Computed values

hybrid DFT (HSE06) run on Ca2HoTaO6 in P21/c finished: electronic contribution to the dielectric constant = 3.85, refractive index = 1.96, linear birefringence = 0.021, normal-incidence reflectance below the band gap = 0.106, electronic polarizability αe = 15.1 Å³ per formula unit
hybrid DFT (HSE06) run on TiO(SO4) in C2/c finished: electronic contribution to the dielectric constant = 3.60, refractive index = 1.90, linear birefringence = 0.259, normal-incidence reflectance below the band gap = 0.096, electronic polarizability αe = 9.32 Å³ per formula unit
hybrid DFT (HSE06) run on Zn2FeWO6 in P1 finished: electronic contribution to the dielectric constant = 4.85, refractive index = 2.20, linear birefringence = 0.066, normal-incidence reflectance below the band gap = 0.141, electronic polarizability αe = 14.6 Å³ per formula unit
DFT (r2SCAN) run on alpha′-Ga2S3 in Cc finished: electronic contribution to the dielectric constant = 5.47, ionic contribution to the dielectric constant = 3.87, refractive index = 2.34, linear birefringence = 0.060, normal-incidence reflectance below the band gap = 0.161, electronic polarizability αe = 15.7 Å³ per formula unit [measured: size of the birefringence 0.0239 (β, monoclinic, single crystal); Ga2S3 (γ, F-43m): electronic permittivity 5.8 (298 K, infrared reflectivity)]
r2SCAN+U and HSE06 run on ZrV2O6 in Cm finished: electronic contribution to the dielectric constant = 5.20, ionic contribution to the dielectric constant = 25.6, refractive index = 2.28, linear birefringence = 0.143, normal-incidence reflectance below the band gap = 0.152, electronic polarizability αe = 14.2 Å³ per formula unit
DFT (r2SCAN) run on SrZn2AsN in Cmcm finished: electronic contribution to the dielectric constant = 14.5, ionic contribution to the dielectric constant = 37.8, refractive index = 3.80, linear birefringence = 0.845, normal-incidence reflectance below the band gap = 0.341, electronic polarizability αe = 17.1 Å³ per formula unit
hybrid DFT (HSE06) run on NaFeP2O6F2 in P21/c finished: electronic contribution to the dielectric constant = 2.64, refractive index = 1.63, linear birefringence = 0.023, normal-incidence reflectance below the band gap = 0.057, electronic polarizability αe = 12.5 Å³ per formula unit
DFT (r2SCAN) run on BaAg2TiF8 in P2/m finished: electronic contribution to the dielectric constant = 2.75, ionic contribution to the dielectric constant = 7.49, refractive index = 1.66, linear birefringence = 0.051, normal-incidence reflectance below the band gap = 0.062, electronic polarizability αe = 16.6 Å³ per formula unit
DFT (r2SCAN) run on Ba8Bi4O17 in P1 finished: electronic contribution to the dielectric constant = 4.78, ionic contribution to the dielectric constant = 20.3, refractive index = 2.19, linear birefringence = 0.124, normal-incidence reflectance below the band gap = 0.138, electronic polarizability αe = 70.6 Å³ per formula unit
hybrid DFT (HSE06) run on LaSiBO5 in P3121 finished: electronic contribution to the dielectric constant = 3.15, refractive index = 1.77, linear birefringence = 0.014, normal-incidence reflectance below the band gap = 0.078, electronic polarizability αe = 9.15 Å³ per formula unit
hybrid DFT (HSE06) run on NaMgSb in P4/nmm finished: electronic contribution to the dielectric constant = 7.88, refractive index = 2.81, linear birefringence = 0.293, normal-incidence reflectance below the band gap = 0.225, electronic polarizability αe = 13.5 Å³ per formula unit
DFT (r2SCAN) run on CaGa2O4 in Ama2 (remark: has imaginary modes) finished: electronic contribution to the dielectric constant = 3.20, refractive index = 1.79, linear birefringence = 0.042, normal-incidence reflectance below the band gap = 0.080, electronic polarizability αe = 9.66 Å³ per formula unit, ωLO,max = 775 1/cm [measured: CaGa2O4 (phase not stated): refractive index 1.778 (at 589 nm, greatest principal value)]
hybrid DFT (HSE06) run on CsC2N5 in C2/c finished: electronic contribution to the dielectric constant = 2.45, refractive index = 1.57, linear birefringence = 0.297, normal-incidence reflectance below the band gap = 0.049, electronic polarizability αe = 10.8 Å³ per formula unit
DFT (r2SCAN) run on ZnSe in P63mc finished: electronic contribution to the dielectric constant = 6.38, ionic contribution to the dielectric constant = 3.04, refractive index = 2.53, linear birefringence = 0.002, normal-incidence reflectance below the band gap = 0.187, electronic polarizability αe = 6.97 Å³ per formula unit [measured: ZnSe (F-43m): electronic permittivity 5.9; ZnSe (zincblende, F-43m): refractive index 2.66 (wavelength within 546-633 nm)]
DFT (r2SCAN) run on CuAlTeSe in Cc finished: electronic contribution to the dielectric constant = 7.87, ionic contribution to the dielectric constant = 1.82, refractive index = 2.81, linear birefringence = 0.013, normal-incidence reflectance below the band gap = 0.225, electronic polarizability αe = 16.2 Å³ per formula unit
hybrid DFT (HSE06) run on Sn2Ta2O7 in Fd-3m finished: electronic contribution to the dielectric constant = 6.31, refractive index = 2.51, linear birefringence = 0.000, normal-incidence reflectance below the band gap = 0.185, electronic polarizability αe = 22.9 Å³ per formula unit
r2SCAN+U run on CaNiO3 in P63/mmc (remark: has imaginary modes) finished: electronic contribution to the dielectric constant = 6.11, refractive index = 2.47, linear birefringence = 0.655, normal-incidence reflectance below the band gap = 0.180, electronic polarizability αe = 8.20 Å³ per formula unit, ωLO,max = 696 1/cm
DFT (r2SCAN) run on SrSnGeO5 in C2/c finished: electronic contribution to the dielectric constant = 3.45, ionic contribution to the dielectric constant = 7.79, refractive index = 1.86, linear birefringence = 0.052, normal-incidence reflectance below the band gap = 0.090, electronic polarizability αe = 11.6 Å³ per formula unit
DFT (r2SCAN) run on MgCo2S4 in Fd-3m finished: electronic contribution to the dielectric constant = 10.7, ionic contribution to the dielectric constant = 1.28, refractive index = 3.27, linear birefringence = 0.000, normal-incidence reflectance below the band gap = 0.283, electronic polarizability αe = 21.2 Å³ per formula unit
DFT (r2SCAN) run on MgTiN2 in Pnma finished: electronic contribution to the dielectric constant = 7.53, ionic contribution to the dielectric constant = 72.4, refractive index = 2.74, linear birefringence = 0.277, normal-incidence reflectance below the band gap = 0.217, electronic polarizability αe = 7.48 Å³ per formula unit
r2SCAN and HSE06 run on BaCu2Ge3O9·H2O in Cmcm finished: electronic contribution to the dielectric constant = 3.34, ionic contribution to the dielectric constant = 6.87, refractive index = 1.83, linear birefringence = 0.063, normal-incidence reflectance below the band gap = 0.086, electronic polarizability αe = 22.0 Å³ per formula unit
DFT (r2SCAN) run on Ca5Te4S in Immm finished: electronic contribution to the dielectric constant = 5.68, min. optical phonon freq. (Γ point) = 39 1/cm, wavenumber of the highest vibrational mode at the Brillouin zone center with TO–LO splitting = 268 1/cm
r2SCAN and r2SCAN+rVV10 run on KZnAs in P63/mmc finished: electronic contribution to the dielectric constant = 8.27, ionic contribution to the dielectric constant = 3.32, refractive index = 2.88, linear birefringence = 1.123, normal-incidence reflectance below the band gap = 0.234, electronic polarizability αe = 13.0 Å³ per formula unit
hybrid DFT (HSE06) run on Na2H4Te2O7 in P-1 finished: electronic contribution to the dielectric constant = 2.84, refractive index = 1.69, linear birefringence = 0.275, normal-incidence reflectance below the band gap = 0.065, electronic polarizability αe = 17.7 Å³ per formula unit
hybrid DFT (HSE06) run on CaCuF5 in C2/c finished: electronic contribution to the dielectric constant = 2.64, refractive index = 1.63, linear birefringence = 0.064, normal-incidence reflectance below the band gap = 0.057, electronic polarizability αe = 8.13 Å³ per formula unit
DFT (r2SCAN) run on SrMg2V2O8 in I41cd finished: electronic contribution to the dielectric constant = 3.55, ionic contribution to the dielectric constant = 9.00, refractive index = 1.88, linear birefringence = 0.038, normal-incidence reflectance below the band gap = 0.094, electronic polarizability αe = 17.3 Å³ per formula unit
r2SCAN and r2SCAN+rVV10 run on Mg2In2S5 in P-3m1 finished: electronic contribution to the dielectric constant = 5.26, ionic contribution to the dielectric constant = 5.80, refractive index = 2.29, linear birefringence = 0.044, normal-incidence reflectance below the band gap = 0.154, electronic polarizability αe = 28.0 Å³ per formula unit
r2SCAN+U and HSE06 run on Fe2(HPO3)F2 in Pnma finished: electronic contribution to the dielectric constant = 2.77, ionic contribution to the dielectric constant = 4.15, refractive index = 1.66, linear birefringence = 0.066, normal-incidence reflectance below the band gap = 0.062, electronic polarizability αe = 9.00 Å³ per formula unit
DFT (r2SCAN) run on LuCuW2O8 in P2/c finished: electronic contribution to the dielectric constant = 6.41, ionic contribution to the dielectric constant = 11.4, refractive index = 2.53, linear birefringence = 0.402, normal-incidence reflectance below the band gap = 0.188, electronic polarizability αe = 22.0 Å³ per formula unit
DFT (r2SCAN) run on BeGeAsP in Cc finished: electronic contribution to the dielectric constant = 10.4, ionic contribution to the dielectric constant = 1.12, refractive index = 3.22, linear birefringence = 0.074, normal-incidence reflectance below the band gap = 0.277, electronic polarizability αe = 13.4 Å³ per formula unit
DFT (r2SCAN) run on ScInS2 in R-3m finished: electronic contribution to the dielectric constant = 9.53, ionic contribution to the dielectric constant = 59.8, refractive index = 3.09, linear birefringence = 0.198, normal-incidence reflectance below the band gap = 0.261, electronic polarizability αe = 16.0 Å³ per formula unit
DFT (r2SCAN) run on genthelvite (Zn4Be3Si3O12S) finished: electronic contribution to the dielectric constant = 3.07, ionic contribution to the dielectric constant = 3.32, refractive index = 1.75, linear birefringence = 0.000, normal-incidence reflectance below the band gap = 0.075, electronic polarizability αe = 25.9 Å³ per formula unit